Calculated properties

- CaPtAs (I41md): r2SCAN phonon free energy Fph(50 K) 24 meV atom⁻¹, phonon free energy Fph(100 K) 19 meV atom⁻¹, phonon free energy Fph(200 K) -5 meV atom⁻¹, phonon free energy Fph(298 K) -41 meV atom⁻¹, phonon free energy Fph(600 K) -193 meV atom⁻¹, phonon free energy Fph(1000 K) -455 meV atom⁻¹
- Zr3Au4Ga2 (C2/m): r2SCAN worst-axis ρ0λ 26.4 ×10⁻¹⁶ Ω m², transport spin polarization 2 %
- TiNb3C4 (Cmmm, orthorhombic): PBEsol with the coupling to phonons γ 10.77 mJ/(mol K²)
- Cd3Mn2Te5 (I-4m2), (101) surface: r2SCAN surface energy γ 0.37 J m⁻²
- Bi2P4O13 (C2/c, monoclinic): r2SCAN with HSE06 band edges n-type pinning energy below the conduction band minimum 1.44 eV
- boron nitride (Fmm2, orthorhombic): r2SCAN+rVV10 linear pressure coefficient of Eg -154 meV/GPa, theoretical volume deformation potential of the band gap aV 5.36 eV, theoretical logarithmic volume derivative of the minimum direct bandgap 0.17 eV, B 34.9 GPa [lab value: BN (P63/mmc): pressure slope of the gap = -36 meV/GPa (for the indirect gap, from the optical absorption edge); BN (cubic, F-43m): bulk modulus = 369 GPa]
- Mg8Zn2Sn (C2/m): r2SCAN unscreened free-electron (Drude) plasma energy 5.57 eV, minimum principal-axis bare plasma energy ħω_p,min 5.41 eV, energy of the lowest plasmon mode 11.72 eV, plasmonic figure of merit −ε′/ε″ at 633 nm 0.93, solar absorptance αs (opaque) 22 %, T_lum (film thickness 10 nm) 14 %
- double perovskite Ba2MgWO6 (Fm-3m), N on O's site: r2SCAN with HSE06 band edges (+3/+2) CTL above the VBM 0.34 eV, (+3/+2) CTL below the CBM 3.98 eV, (+2/+1) CTL above the VBM 1.08 eV, (+2/+1) CTL below the CBM 3.23 eV, (+1/0) CTL above the VBM 1.46 eV, (+1/0) CTL below the CBM 2.86 eV
- MnFe5P (P4/mmm, tetragonal): AM05 (remark: doubtful) theoretical VBM–CBM gap 0.00 eV
- Ti4Sb3 (I-43d, cubic): r2SCAN Ti–Sb nearest-neighbor distance 2.82 Å
- La(CN2)Cl (P21/m): r2SCAN electron effective mass for density of states calculations 3.5 m_e, Nc at 300 K 1.6e+20 cm⁻³, energy separation to the next conduction band 0.16 eV, hole effective mass 4.2 m_e, valence-band density-of-states effective mass 10 m_e, 300 K effective density of valence-band states NV 8.5e+20 cm⁻³
- Pd3InSb8 (R-3): r2SCAN+rVV10 DOS at the Fermi level (SOC included) 0.44 per eV per atom
- Sc3Pt3Zn2 (P63/mcm, hexagonal): r2SCAN unscreened free-electron (Drude) plasma energy 3.43 eV, minimum principal-axis bare plasma energy ħω_p,min 3.14 eV, energy of the lowest plasmon mode 12.23 eV, plasmonic figure of merit −ε′/ε″ at 633 nm 0.46, solar absorptance αs (opaque) 38 %, T_lum (film thickness 10 nm) 31 %
- Sr2Zn2O2SeTe (P3m1, trigonal): PET-OMat-S (machine-learned potential) lowest zone-centre optic mode frequency (negative when imaginary) 41.84 cm⁻¹, orientation-averaged phonon thermal conductivity at 300 K 2.839 W/m-K, basal-plane (⊥ c) lattice thermal conductivity at T = 300 K 3.618 W/m-K, c-axis component of the lattice thermal conductivity tensor at 300 K 1.279 W/m-K, lattice thermal conductivity (κxx + κyy + κzz)/3 at 300 K with one isotope per element 2.876 W/m-K
- LaTiAs2 (R-3m, rhombohedral): PBEsol (ρλ)_avg over directions 16.39 10⁻¹⁶ Ω m², resistivity–mean free path product in the basal plane 18.31 10⁻¹⁶ Ω m², ρ0λ along c 13.55 10⁻¹⁶ Ω m², polycrystalline Poisson's ratio ν (Hill average) 0.276, polycrystalline longitudinal sound velocity 5.019 km/s, transverse acoustic velocity vT in polycrystalline form 2.793 km/s
- CuPdNi2Al2 (Amm2, orthorhombic): PBEsol formation energy from the elements -0.47 eV per atom
- Hf3VPd4Sn4 (P-43m, cubic), double counting: fixed, bands: pbesol, kelvin: 600: PBEsol+DMFT at 600 K with a fixed double counting, paramagnetic Eg (DMFT, paramagnetic) 0.0 eV, mass enhancement m*/m from DFT+DMFT 2.41, Sommerfeld coefficient γ per formula unit from DMFT 60.0 mJ/(mol K²), DMFT long-time local moment along one axis in the paramagnetic state, maximum over sites 1.78 μB, largest instantaneous local magnetic moment along one axis from DMFT 2.56 μB
- Hf2ZrWN4 (P3m1): WC (remark: doubtful: it includes the strain energy of another functional's geometry) formation energy from the elements -1.40 eV per atom
- AgGaTeSe (I212121, orthorhombic): HSE06 + SOC undoped Seebeck coefficient α at 600 K (scattering rate ∝ DOS) -988 μV K⁻¹, undoped Seebeck coefficient α at 900 K (scattering rate ∝ DOS) -663 μV K⁻¹
- Mg3Pt4In (I4/mmm, tetragonal): r2SCAN theoretical fundamental gap including spin–orbit effects 0.00 eV
- amorphous As30Sb15Ga5Se50: r2SCAN+rVV10 (remark: a learned potential made the glass; its conductivities tend to be high) Cahill-Pohl lower limit to the thermal conductivity at 300 K 0.28 W/m-K, high-temperature limit of the Cahill-Pohl minimum thermal conductivity 0.29 W/m-K, P-wave velocity VP 2.35 km/s, shear sound velocity 1.26 km/s
- Na2PdP2O7 (C2/c, monoclinic), hole carriers: HSE06 + SOC (remark: The holes are so heavy that they may hop rather than move in bands, which the calculation assumes) peak relaxation-time-normalized power factor at 300 K 12 ×10¹⁰ W/(m K² s), peak relaxation-time-normalized power factor at 600 K 15 ×10¹⁰ W/(m K² s), peak relaxation-time-normalized power factor at 900 K 14 ×10¹⁰ W/(m K² s)
- Zn5S2SeTe2 (Cm, monoclinic): r2SCAN hole conductivity effective mass (directional harmonic mean) 0.430 m_e
- LiZnPS4 (I-4), at 300 K: r2SCAN frequency ω at which the normalized cumulative κL of 100 nm grains reaches 50% 54 cm⁻¹, frequency ω at which the normalized cumulative κL of 100 nm grains reaches 90% 85 cm⁻¹
- C7H10CuF6NS2 (C2/c, monoclinic): r2SCAN+rVV10 2p-projected electron count per C site in the occupied bands 2.6, occupied C 2p band centre relative to the VBM -5.04 eV, 3p-projected electron count per S site in the occupied bands 4.2, occupied S 3p band centre relative to the VBM -1.99 eV, 2p-projected electron count per F site in the occupied bands 5.4, occupied F 2p band centre relative to the VBM -5.79 eV
- TlSn2(PO4)3 (R-3c, rhombohedral): r2SCAN 6s-projected electron count per Tl site in the occupied bands 2.0, occupied Tl 6s band centre relative to the VBM -1.65 eV, 6p-projected electron count per Tl site in the occupied bands 0.4, occupied Tl 6p band centre relative to the VBM -2.82 eV, 5s-projected electron count per Sn site in the occupied bands 0.6, occupied Sn 5s band centre relative to the VBM -8.64 eV
- MgGe2O5 (P-1), Li on Mg's site: HSE06 (remark: further charges may be stable) (0/-1) CTL above the VBM 0.94 eV, (0/-1) CTL below the CBM 3.72 eV
- Li6TlIrO6 (R-3m, rhombohedral): r2SCAN formation energy from the elements -1.62 eV per atom
- chromium silicon telluride (R-3, rhombohedral), under uniaxial strain of +2.4% in the [1-100] direction: rVV10 highest spin moment of any atom 3.131 μB, E_strain 3.926 meV atom⁻¹, tension-positive uniaxial stress 1.823 GPa [lab value: unstrained CrSiTe3 (rhombohedral van der Waals layered, R-3): ordered moment = 2.8 μB (single crystal, for Cr, 2 K, isothermal magnetization)]
- Cu2Sb2O2SSe (P4mm, tetragonal): MACE-MPA-0+D3(BJ) (machine-learned potential) G_Hill 36.79 GPa, polycrystalline Young's modulus (Hill) 97.63 GPa, elastic stiffness constant C11 143.6 GPa, elastic stiffness constant C12 89.44 GPa, elastic stiffness constant C13 71.07 GPa, elastic stiffness constant C33 110.9 GPa
- WPtAu (P4/nmm): r2SCAN EFG asymmetry parameter η at the W site 0.00
- Sr2Pt3ZnAs4 (P-4m2, tetragonal): r2SCAN zz component of the Sr electric-field-gradient tensor in its principal axis system -1.22 ×10²¹ V/m², EFG asymmetry parameter η at the Sr site 0.14, absolute value of the nuclear quadrupole coupling constant of strontium 8.97 MHz, highest Sr NQR frequency 1.49 MHz, zz component of the Zn electric-field-gradient tensor in its principal axis system -0.80 ×10²¹ V/m², EFG asymmetry parameter η at the Zn site 0.00